DFT results

According to r2SCAN meta-GGA, CaAgGe (Imm2) has an atomic volume of 21.3 Å3/atom.
At the r2SCAN meta-GGA level, a sheet of Ti2SSe3 shows a N(E) within ~0.2 eV of EF of 0.209 states/eV per atom.
At the rSCAN level, BaNbP2O8 (P-3m1) (under +2.25% shear between [0001] and [1-100]) (remark: doubtful: a missing or small moment may come from starting with too little spin, or none) shows a N(E) within ~0.4 eV of EF of 0.384 states/eV per atom.
According to DFT-LDA, ScIr3C (Pm-3m) has a formation energy from the elements of -0.25 eV atom⁻¹.
At the r2SCAN meta-GGA level, K2Be3SiAs4 (C222) shows a slope of Eg versus pressure of 35.1 meV/GPa, a calculated volumetric deformation potential of the energy gap of -1.37 eV, a calculated rate of change of the minimum vertical gap with the natural logarithm of volume of -1.37 eV and a bulk modulus of 39.2 GPa.
According to r2SCAN meta-GGA, Ti6GeN (0001) (R-3m) has an E_vac − EF of 4.29 eV.
According to r2SCAN meta-GGA, FeNi3Ge4 (Pm) has a bulk modulus B of 132 GPa.
According to AM05, AlB3N4 (P-43m) has a calculated Eg (direct) of 3.457 eV.
At the r2SCAN with spin–orbit coupling level, K2AgBi (Cmcm) (remark: The undoped crystal's own electrons and holes change the coefficient by 10 μV/K or more up to 10¹⁸ per cm³ at 900 K, and the second set's often at heavier doping and lower temperature too. Those values hang on the gap, and on giving electrons and holes the same relaxation time. r2SCAN usually makes a gap too narrow. HSE06 gives these bands a gap of 1.12 eV) shows an intrinsic electrical conductivity divided by the relaxation time at 600 K of 0.00033 ×10¹⁸ per Ω m s and an intrinsic electrical conductivity divided by the relaxation time at 900 K of 0.017 ×10¹⁸ per Ω m s.
At the r2SCAN meta-GGA level, Nb18P3O50 (P1) shows a ⟨V_Bader⟩(Nb) of 9.5 Å3, a ⟨V_Bader⟩(P) of 6.3 Å3 and a ⟨V_Bader⟩(O) of 15.1 Å3.
At the CCSD(T) embedded in RPA+ level, interstitial Cl (Cl(i)) diffusion in GaP (zinc-blende, 1+ charge state) (remark: not checked against measurements) shows a ΔEm for three-dimensional migration of 1.32 eV.
At the r2SCAN with spin–orbit coupling level, Ba4TiSb4 (P42/nmc) shows a spin splitting ΔEVB of 0.00 meV, a spin-splitting parameter α of the valence band of 0.00 eV Å, a conduction-band spin splitting Δc of 0.00 meV and a conduction-band spin-splitting constant α of 0.00 eV Å.
At the r2SCAN meta-GGA level, Fe-B-P metallic glass (7 at.% B and 5 at.% P, balance Fe) (remark: a learned potential made the glass) shows a density (d) of 7.390 g cm⁻³, a mean coordination number of 12.4, a bond length (mean) of 2.545 Å and an energy of formation of 0.0525 eV atom⁻¹.
At the r2SCAN meta-GGA level, Sc2MnInC (P4/mmm) shows a Sc 3d partial density of states at the Fermi level per eV per Sc atom of 0.46, a Mn 3d partial density of states at the Fermi level per eV per Mn atom of 0.34, an In 5s partial density of states at the Fermi level per eV per In atom of 0.009, an In 5p partial density of states at the Fermi level per eV per In atom of 0.30 and a C 2p partial density of states at the Fermi level per eV per C atom of 0.044.
At the r2SCAN meta-GGA level, Sc4C (P-3m1) shows an atomic volume of 21.0 Å3/atom.
According to r2SCAN with spin–orbit coupling, CrP2 (C2/m) (remark: The undoped crystal's own electrons and holes change the coefficient by 10 μV/K or more up to 10²¹ per cm³ at 300 K, up to 10²¹ at 600 K and up to 10²¹ at 900 K, and the second set's often at heavier doping and lower temperature too. Those values hang on the overlap, and on giving electrons and holes the same relaxation time. r2SCAN can close a real gap. HSE06 gives these bands no gap) has an intrinsic Seebeck coefficient along the direction of highest electrical conductivity at 300 K of 14 μV K⁻¹, an intrinsic Seebeck coefficient along the direction of highest electrical conductivity at 600 K of 24 μV K⁻¹, an intrinsic Seebeck coefficient along the direction of highest electrical conductivity at 900 K of 25 μV K⁻¹, an intrinsic thermopower along the second most conductive direction at 300 K of -4 μV K⁻¹, an intrinsic thermopower along the second most conductive direction at 600 K of -9 μV K⁻¹ and an intrinsic thermopower along the second most conductive direction at 900 K of -13 μV K⁻¹.
At the r2SCAN meta-GGA level, Ca4ZrNb3N8 (R-3m) shows a Nb NQCC (absolute value) of 17.3 MHz and a highest zero-field quadrupole resonance frequency of the Nb nuclei of 2.78 MHz.
At the PET-OMat-S (machine-learned potential) level, a neutral Rb vacancy in RbAsO2 (Pbcm) (32-atom cell, from the pure elements) shows a formation energy of 3.00 eV.
At the DFT (PBEsol) level, TiIr2Ga (I4/mmm) (remark: without LO-TO splitting) shows a maximum zone-center phonon frequency (no LO-TO splitting) of 265 cm^-1.
According to r2SCAN meta-GGA, Hf4Fe2In5 (P2/m) has a plasma energy ħω_p of 3.33 eV, a Fermi velocity vF (rms) of 4.58 ×10⁵ m/s, a ρ0λ product of 22.1 ×10⁻¹⁶ Ω m², a smallest intraband plasma frequency of 2.22 eV, a largest principal value of ωp of 4.44 eV and a ρ0λ along the best axis of 13.3 ×10⁻¹⁶ Ω m².
At the r2SCAN meta-GGA level, Ce2Ir5B2 (R-3m) shows an atomic volume of 15.2 Å3/atom. Measurements on it find a volume of 15.16 Å³/atom (diffraction).
According to r2SCAN+rVV10, amorphous Sb52Te48 (remark: a learned potential made the glass) has a mass per unit volume of 5.99 g cm⁻³.
According to r2SCAN meta-GGA, Hf2Ge (P-62m) has a bulk resistivity times mean free path along the axis where the product is largest of 64.3 ×10⁻¹⁶ Ω m².
At the r2SCAN with HSE06 band edges level, a missing Ag atom in Ag2SiSe3 (P21/c) (crystallographic site 4e, x/a = 0.27, y/b = 0.54, z/c = 0.76) shows a trap level Et − Ev (0/-) of 0.13 eV and a trap depth Ec − Et (0/-) of 1.55 eV.
According to r2SCAN meta-GGA, Hf2Rh2In (P4/mbm) has a DOS at EF with SOC of 0.57 per eV per atom.
According to r2SCAN meta-GGA, CaAg2Ga (Pnma) has a calculated VBM–CBM gap of 0.00 eV.
According to r2SCAN+D3(BJ), CaAgSeCl (R-3m) has a formation energy from the elements of -1.66 eV atom⁻¹.
At the r2SCAN+rVV10 level, SrFI on arsenene shows a binding energy Eb of 9.59 meV Å⁻², an interlayer distance d of 3.82 Å and an interface dipole of -0.105 eV.
According to HSE06 with spin–orbit coupling, negative charge carriers (e⁻) in ScNb3(PO4)6 (R3) (remark: The electrons are so heavy that they may hop rather than move in bands, which the calculation assumes) has a maximum PF/τ at 300 K of 6.3 ×10¹⁰ W/(m K² s), a maximum PF/τ at 600 K of 6.2 ×10¹⁰ W/(m K² s) and a maximum PF/τ at 900 K of 5.6 ×10¹⁰ W/(m K² s).
At the rVV10 level, Nb2VW3 (P4/mmm) shows a N(E) within ~0.2 eV of EF of 0.736 states/eV per atom.
According to r2SCAN+rVV10, C8H4N8 (P21) has a shear modulus G of 6.2 GPa, an E-modulus of 16.2 GPa, a transverse contraction ratio of 0.30, a theoretical density of 1.65 g cm⁻³, a bulk modulus of 12.6 GPa and a universal anisotropy index A^U of 4.4.
According to r2SCAN with HSE06 band edges, Li on Mg's site in CaMg(AsO4)F (C2/c) (remark: further charges may be stable) has an unpaired-spin count for q = 0 of 1 and an unpaired-spin count for q = -1 of 0.00.